Calculated properties

Formula & Symmetry & System & expt. & Method & Remark & Result \\
\hline
Sr$_6$Se$_5$ & C2/m, monoclinic & mobile holes (h⁺) & - & r2SCAN+SOC & The undoped crystal's own electrons and holes change the coefficient by 10 μV/K or more up to 10¹⁸ per cm³ at 300 K, up to 10²⁰ at 600 K and up to 10²⁰ at 900 K, and the second set's often at heavier doping and lower temperature too. Those values, of which some even have their sign reversed, hang on the gap, and on giving electrons and holes the same relaxation time. r2SCAN usually makes a gap too narrow. HSE06 gives these bands a gap of 0.71 eV & Seebeck coefficient α for a doping density of 1e+18/cm³ at 900 K -260 μV/K; Seebeck coefficient α for a doping density of 1e+19/cm³ at 900 K -249 μV/K; Seebeck coefficient α for a doping density of 1e+20/cm³ at 900 K -31 μV/K; Seebeck coefficient α for a doping density of 1e+21/cm³ at 900 K 163 μV/K \\
Nb6MnRh & I4/mmm & - & - & r²SCAN & - & DOS(E$_F$) 0.62 per eV per atom \\
BaWF$_6$ & Fm$\bar{3}$m, cubic & ε_[001] = +2%, uniaxial & - & optB88-vdW & - & calculated bandgap energy 0.00 eV \\
L12 Pt$_3$Cu & Pm$\bar{3}$m, cubic & - & - & r²SCAN & - & electric field gradient V$_{zz}$ at Cu 0.00 ×10²¹ V/m² \\
YO(OH) & P2$_1$/m, monoclinic & - & - & r2SCAN shifted to the HSE06 gap & - & photon energy at which the direct absorption coefficient reaches 1 μm⁻¹ 6.31 eV; calculated absorption onset energy minus bandgap 0.52 eV; photon energy at which the direct absorption coefficient reaches 10 μm⁻¹ 6.60 eV; 589 nm absorption coefficient due to k-conserving transitions 0.00 per μm; photovoltaic efficiency limit of a 0.5 μm film from direct optical transitions 0.0 % \\
Na$_2$Ca$_2$NpO$_6$ & C2/m, monoclinic & - & - & r2SCAN shifted to the HSE06 gap & - & long-wavelength refractive index 1.80; ion-clamped dielectric constant 3.25; real refractive index (589 nm) 1.83; Δn (long-wavelength limit) 0.122; double refraction for 589 nm light 0.132; Abbe number 35 \\
K4HClBr2 & P2/m & - & - & HSE & doubtful & electron effective mass m* 0.81 m0 \\
Tl$_4$PbTe$_3$ & I4/mcm, tetragonal & using the r2SCAN-rVV10 relaxed structure & band gap 0.19 eV (tetragonal, single crystal, ellipsometry / UV-vis diffuse reflectance) & QSGW with the vertex & - & calculated bandgap energy 0.80 eV \\